First-principles data

KCON$_{5}$ (space group No. 14)
functional: r²SCAN+SOC
hole-band spin splitting: 0.00 meV
VB spin-splitting coefficient α: 0.00 eV Å
conduction-band spin splitting: 0.00 meV
coefficient α of the linear-in-k spin splitting in the conduction band: 0.00 eV Å

TaVPd$_{2}$ (space group No. 99)
functional: PET-MAD-S 1.6 (machine-learned potential)
lowest zone-centre optic mode frequency (negative when imaginary): 128.7 cm⁻¹

K (110) coating on Sc$_{2}$O$_{3}$ (110)
functional: r²SCAN+rVV10 with HSE06 band edges
barrier height Φ$_{Bn}$: 1.07 eV

Ag$_{4}$InF$_{8}$ (space group No. 166)
functional: DFT-r2SCAN
avg. Bader charge (Ag): 0.90 e
avg. Bader charge (In): 2.17 e
avg. Bader charge (F): -0.72 e

B1 InSe, (100) facet, InSe-terminated, with InSe beneath
functional: DFT-r2SCAN
vacuum work function: 4.19 eV
observed: InSe (R3m): work function 4.5 eV ((001) face, XPS secondary-electron cutoff)

Nb$_{2}$Fe (space group No. 123), double counting: fixed, bands: pbesol, kelvin: 600
functional: PBEsol+DMFT at 600 K with a fixed double counting
magnetic-ion contribution to the states at the poorer edge of the DMFT gap (0 if there is no gap or a wide band sets it): 0.00 %

Ca$_{2}$IrPd$_{3}$Si$_{4}$ (space group No. 115)
functional: DFT-r2SCAN
DOS at the Fermi level (SOC included): 0.36 per eV per atom

Ti$_{3}$InO (space group No. 63)
functional: DFT-r2SCAN
formation enthalpy: -1.28 eV per atom